{"formula": "1T-vanadium diselenide", "xc": "PBE0", "calculated band gap [eV]": 0.70}
{"formula": "KMo3Te3", "sg": "P63/m", "case": "(10-10) surface, ending in Te over K, Te and Mo", "xc": "r2SCAN+rVV10", "work function [eV]": 3.27}
{"formula": "TaP", "sg": "I41md", "case": "-2.4% uniaxial strain along [001]", "xc": "GGA-PBEsol", "energy relative to the unstrained cell [meV/atom]": 6.799, "uniaxial stress, positive in tension [GPa]": -5.886}
{"formula": "lead selenite", "sg": "P21/m, #11", "xc": "r2SCAN+rVV10", "volume [Å³/atom]": 15.5, "observed": "volume = 15.93 Å³/atom (diffraction)"}
{"formula": "C2H5N3O4S2", "sg": "P212121", "xc": "r2SCAN+rVV10", "mean Bader basin volume (C) [Å³]": 8.1, "mean Bader basin volume (H) [Å³]": 2.7, "mean Bader basin volume (O) [Å³]": 16.6, "mean Bader basin volume (N) [Å³]": 14.3, "mean Bader basin volume (S) [Å³]": 14.1}
{"formula": "C32H28Cl4CuN6O2", "sg": "P-1, #2", "xc": "r2SCAN+rVV10", "volume [Å³/atom]": 10.5}
{"formula": "ordered Ta0.5Nb0.5Zn2", "sg": "F-43m, #216", "xc": "r²SCAN", "shear modulus [GPa]": 102, "Young's modulus [GPa]": 253, "Poisson ratio": 0.24, "density [g/cm³]": 10.1, "hydrostatic bulk modulus [GPa]": 163, "universal anisotropy index": 0.01}
{"formula": "MnGeAs2", "sg": "I-42d", "case": "on the r2SCAN structure", "xc": "G0W0 from HSE06 with spin-orbit coupling", "calculated band gap [eV]": 1.72}
{"formula": "SnNiMg14", "sg": "P-6m2, #187", "xc": "r²SCAN", "field gradient Vzz (Ni) [×10²¹ V/m²]": 0.67, "field gradient's asymmetry (Ni)": 0.00, "quadrupole coupling size (Ni) [MHz]": 2.61, "highest NQR line (Ni) [MHz]": 1.30}
{"formula": "MoZr", "sg": "Imma, #74", "xc": "r²SCAN", "mean Bader basin volume (Zr) [Å³]": 15.7, "mean Bader basin volume (Mo) [Å³]": 22.0}
{"formula": "Pd5Sc4Sr", "sg": "P4/mmm, #123", "xc": "r²SCAN", "elastic constant (C11) [GPa]": 143, "elastic constant (C12) [GPa]": 75.7, "elastic constant (C13) [GPa]": 64.7, "elastic constant (C33) [GPa]": 171, "elastic constant (C44) [GPa]": 30.8, "elastic constant (C66) [GPa]": 41.0}
{"formula": "BeCd3S4", "sg": "I-42m, #121", "xc": "r²SCAN", "highest phonon frequency [cm-1]": 518, "highest longitudinal phonon frequency at gamma [cm-1]": 518, "mean phonon frequency [cm-1]": 223, "Debye temperature of the mean phonon frequency [K]": 427, "widest phonon gap [cm-1]": 139, "zero point energy [meV/atom]": 41.4}